First-principles data

Al1 As3 Cd1 Ge1 In1 Sb1 (space group No. 1) by LDA -> shear modulus (Hill average) 31.05 GPa, Young's modulus (Hill average) 79.68 GPa, highest zone-centre vibration of the computed cell 345.9 cm⁻¹, energy of mixing from CdIn2GeSbAs3 and CdAl2GeSbAs3 in the Cm structure -0.834 meV/atom, Poisson's ratio (Hill average) 0.283, longitudinal speed of sound in a polycrystal 4.362 km/s
melilite-type Ba2MgSi2O7 by r²SCAN -> bulk modulus 90 GPa [observed: Ba2MgSi2O7 (C2/c): bulk modulus = 85 GPa (high-pressure synchrotron X-ray diffraction)]
As2 Cs1 K1 P1 (space group No. 69), germanium substitutional on arsenic, on 1 of 12 sublattice sites by r2SCAN0 -> calculated widest gap near the Fermi level 1.133 eV, calculated gap between filled and empty levels 1.133 eV, net spin moment of the cell 1 μB, largest spin moment on one atom 0.183 μB
Am(SO4)(OH) (space group P21/c) by r²SCAN -> site moments (Am) 5.50 μB
Co1 Ge1 Mn1 Ni1 (space group No. 216) by r²SCAN -> log moment slope with log volume 0.33, hydrostatic bulk modulus 176 GPa
IrSi (space group P21/c) by r²SCAN -> volume 13.8 Å³/atom [observed: IrSi (Pnma): volume = 13.99 Å³/atom (diffraction)]
wolframite InTaO4 (space group No. 13), -1% uniaxial deformation along [010] by GGA-PBEsol -> energy relative to the unstrained cell 0.599 meV/atom, uniaxial stress, positive in tension -1.588 GPa
La2IrAl3 (space group P63/mmc), 193Ir Mössbauer spectrum by r²SCAN -> isomer shift against Ir metal (Ir) 0.29 mm/s
Na4 P2 Pd1 S8 (space group No. 2) by r2SCAN shifted to the HSE06 gap -> refractive index at long wavelengths 2.14, electronic permittivity 4.59, refractive index at 589 nm 2.25, birefringence at long wavelengths 0.262, birefringence at 589 nm 0.346, Abbe number 13
LuCr2Si2 (space group I4/mmm) by r²SCAN -> mean interband ε2 from 800 to 2500 nm 20
Hf2NiZnN (space group P4/nmm) by r²SCAN -> nearest neighbours (Hf–N) 2.17 Å, nearest neighbours (Zn–Zn) 2.42 Å, nearest neighbours (Ni–Zn) 2.53 Å
Ag1 Pu1 S4 Ti1 (space group No. 74) by r²SCAN -> resistivity times mean free path along worst axis 221 ×10⁻¹⁶ Ω m², spin polarisation of current 89 %
K0.5Na0.5NbO3/K0.5Ag0.5NbO3 on K0.5Ag0.5NbO3(001) by a dielectric-dependent hybrid with spin–orbit coupling -> hole barrier from the first layer into the second -0.230 eV, calculated first layer's gap 3.007 eV, calculated second layer's gap 2.731 eV
K3Na2BiF9 (space group P-3m1) by r²SCAN -> electrons per atom (filled shells, K 3p) 6.0, band centre from the valence band top (filled shells, K 3p) -11.04 eV, electrons per atom (filled shells, Bi 6s) 1.5, band centre from the valence band top (filled shells, Bi 6s) -8.19 eV, electrons per atom (filled shells, Bi 6p) 0.9, band centre from the valence band top (filled shells, Bi 6p) -5.04 eV
Zr2CoZn3 (space group R-3m) by r²SCAN -> site moments (Zr) 0.56 μB, site moments (Co) -1.73 μB
ordered BeTe0.6Se0.4 (space group No. 119), cobalt substitutional on beryllium, Wyckoff 4e, x = 0, y = 0, z = 0.2 by HSE -> transition level above valence band (0/-1) 1.80 eV, transition level below conduction band (0/-1) 0.86 eV